{"compound": "BaAlGeH", "space_group": "P3m1", "system": "+2% biaxial strain in the (0001) plane", "method": "DFT (PBEsol)", "unit cell dimension a [angstrom]": 4.416, "length of lattice vector c [angstrom]": 5.020, "density [g/cc]": 4.660, "mean nearest-neighbour distance [angstrom]": 2.170, "minimum distance from Ge to its nearest neighbors [angstrom]": 2.583, "maximum distance from Ge to its first-shell neighbors [angstrom]": 2.583, "lab value": "unstrained BaAlGeH (P3m1): a = 4.345 Å (powder diffraction)"}
{"compound": "Dy2Ni2Al", "space_group": "Immm", "method": "r2SCAN meta-GGA", "formation energy per atom [eV atom⁻¹]": -0.6}
{"compound": "TlAgHg3S4", "space_group": "C2", "method": "r2SCAN+rVV10", "density [g/cc]": 7.81, "energy relative to competing phases [meV atom⁻¹]": 80, "crystal binding energy relative to isolated atoms [eV atom⁻¹]": 2.41}
{"compound": "Na2O2", "space_group": "I41/a", "method": "r2SCAN+rVV10", "density [g/cc]": 2.32, "crystal binding energy relative to isolated atoms [eV atom⁻¹]": 3.06, "lab value": "Na2O2 (hexagonal, P-62m): density 2.55 g/cm³"}
{"compound": "BeZnS2", "space_group": "P3m1", "system": "+2% uniaxial strain along [0001]", "method": "DFT (PBEsol)", "direction-averaged hole mass mh (harmonic mean) [mₑ]": 0.533, "VRH shear modulus G [GPa]": 44.89, "isotropic Young's modulus in the Voigt–Reuss–Hill (VRH) scheme [GPa]": 113.7, "elastic stiffness c11 [GPa]": 141.3, "elastic stiffness c12 [GPa]": 54.20}
{"compound": "MoWC", "space_group": "Pmn21", "method": "r2SCAN meta-GGA", "atomic volume [A^3/atom]": 12}
{"compound": "Pt2ThO6", "space_group": "P2_1/m", "method": "r2SCAN+rVV10", "atomic volume [A^3/atom]": 13}
{"compound": "NaCo(CO3)2", "space_group": "R-3", "method": "r2SCAN meta-GGA", "density [g/cc]": 3.49, "energy relative to competing phases [meV atom⁻¹]": -30, "crystal binding energy relative to isolated atoms [eV atom⁻¹]": 5.35}
{"compound": "1T-HfS2", "space_group": "P-3m1", "system": "sheet, 5 layers", "method": "PBE+D3(BJ)", "cleavage energy [J/m2]": 0.4}
{"compound": "TiFe2Ge2", "space_group": "I4/mmm", "method": "r2SCAN meta-GGA", "density [g/cc]": 6.96, "crystal binding energy relative to isolated atoms [eV atom⁻¹]": 4.52, "DOS(EF) [per eV per atom]": 0.44}
{"compound": "Y2C", "space_group": "Fd-3m", "method": "r2SCAN+rVV10", "maximum on-site magnetic moment [μB]": 0.04, "Js [T]": 0.08, "spin polarization ratio at the Fermi energy (absolute value) [%]": 12}
{"compound": "scheelite-type potassium perrhenate", "method": "r2SCAN meta-GGA", "magnetic moment per atom [μB/atom]": 0.0}